{"formula": "Ba2MnO4F2·H2O", "sg": "P-421m, #113", "case": "double counting: following, kelvin: 600", "xc": "PBEsol+DMFT at 600 K, paramagnetic", "PM-phase electronic gap within DMFT [eV]": 0.0, "DMFT mass renormalization": 1.8, "Sommerfeld parameter γ per f.u. in dynamical mean-field theory (DMFT) [mJ/(mol K²)]": 67.9, "largest screened local moment along one axis from paramagnetic DMFT [μB]": 1.0, "maximum root-mean-square z component of the instantaneous local moment in DMFT [μB]": 1.93}
{"formula": "Fe2Cl3", "sg": "Cm, #8", "case": "double counting: following, kelvin: 600", "xc": "PBEsol+DMFT at 600 K, paramagnetic", "PM-phase electronic gap within DMFT [eV]": 2.8, "largest screened local moment along one axis from paramagnetic DMFT [μB]": 3.9, "maximum root-mean-square z component of the instantaneous local moment in DMFT [μB]": 3.91}
{"formula": "Li2CrMn2As3", "sg": "R-3m, #166", "case": "double counting: following, kelvin: 600", "xc": "PBEsol+DMFT at 600 K, paramagnetic", "PM-phase electronic gap within DMFT [eV]": 0.0, "largest screened local moment along one axis from paramagnetic DMFT [μB]": 4.6, "maximum root-mean-square z component of the instantaneous local moment in DMFT [μB]": 4.62}
{"formula": "Li2FeO3", "sg": "C2/m, #12", "case": "double counting: following, kelvin: 600", "xc": "PBEsol+DMFT at 600 K, paramagnetic", "PM-phase electronic gap within DMFT [eV]": 0.8, "largest screened local moment along one axis from paramagnetic DMFT [μB]": 3.8, "maximum root-mean-square z component of the instantaneous local moment in DMFT [μB]": 3.92}
{"formula": "Ac2MnTcO6", "sg": "Fm-3m, #225", "case": "double counting: following, kelvin: 600", "xc": "PBEsol+DMFT at 600 K, paramagnetic", "PM-phase electronic gap within DMFT [eV]": 2.0, "largest screened local moment along one axis from paramagnetic DMFT [μB]": 4.7, "maximum root-mean-square z component of the instantaneous local moment in DMFT [μB]": 4.76}
{"formula": "CoNbCl6", "sg": "C2, #5", "case": "double counting: following, kelvin: 600", "xc": "PBEsol+DMFT at 600 K, paramagnetic", "PM-phase electronic gap within DMFT [eV]": 0.0, "largest screened local moment along one axis from paramagnetic DMFT [μB]": 2.9, "maximum root-mean-square z component of the instantaneous local moment in DMFT [μB]": 2.90}
{"formula": "GaCrO3", "sg": "R3c, #161", "case": "double counting: following, kelvin: 600", "xc": "PBEsol+DMFT at 600 K, paramagnetic", "PM-phase electronic gap within DMFT [eV]": 3.0, "largest screened local moment along one axis from paramagnetic DMFT [μB]": 2.9, "maximum root-mean-square z component of the instantaneous local moment in DMFT [μB]": 3.07}
{"formula": "alpha-Sr2CrO4", "sg": "I4/mmm, #139", "case": "double counting: following, kelvin: 600", "xc": "PBEsol+DMFT at 600 K, paramagnetic", "PM-phase electronic gap within DMFT [eV]": 0.0, "DMFT mass renormalization": 3.9, "Sommerfeld parameter γ per f.u. in dynamical mean-field theory (DMFT) [mJ/(mol K²)]": 94.3, "largest screened local moment along one axis from paramagnetic DMFT [μB]": 1.9, "maximum root-mean-square z component of the instantaneous local moment in DMFT [μB]": 2.30, "experimental value": "Sr2CrO4 (I4/mmm): band gap 0.3 eV (film, in-plane optical conductivity)"}